Simulation summary

La2B8O15 in P2/c by r2SCAN+U ΔSCF, scaled to measurement -> predicted lowest Ce³⁺ 4f → 5d excitation energy 4.25 eV
YAlBr₆ in C2/c, No. 15 by PBEsol ΔSCF, scaled to measurement -> predicted lowest Ce³⁺ 4f → 5d excitation energy 3.53 eV